{"compound": "film of zinc selenide (111)B on Sb2TeSe2(0001), lattice match 2", "method": "r2SCAN+rVV10 with HSE06 band edges", "E_v(ZnSe) - E_v(Sb2TeSe2) [eV]": -0.271, "E_c(ZnSe) - E_c(Sb2TeSe2) [eV]": 1.57}
{"compound": "a-SiO2–ZrO2–La2O3–P2O5 (60.9 mol% SiO2, 24.1 mol% ZrO2, 8 mol% La2O3, 6.9 mol% P2O5)", "method": "r2SCAN+rVV10", "remark": "a learned potential made the glass", "harmonic specific heat at 500 K [J g⁻¹ K⁻¹]": 0.688, "harmonic specific heat at 600 K [J g⁻¹ K⁻¹]": 0.726}
{"compound": "Rb4Ge(P2S6)2", "space_group": "C2/c", "method": "HSEsol", "V/N [Å^3/atom]": 27.7, "experiment": "volume 27.35 Å³/atom (293 K, diffraction)"}
{"compound": "RbCa(CO3)F (rubidium calcium carbonate fluoride)", "space_group": "P-62m", "method": "DFT (r2SCAN)", "zz component of the Rb electric-field-gradient tensor in its principal axis system [×10²¹ V/m²]": 2.60, "asymmetry parameter of the electric field gradient at Rb": 0.80, "Rb quadrupolar coupling constant C_Q (absolute value) [MHz]": 8.40, "max. NQR freq. (Rb) [MHz]": 4.63, "zz component of the Ca electric-field-gradient tensor in its principal axis system [×10²¹ V/m²]": -1.86, "asymmetry parameter of the electric field gradient at Ca": 0.38}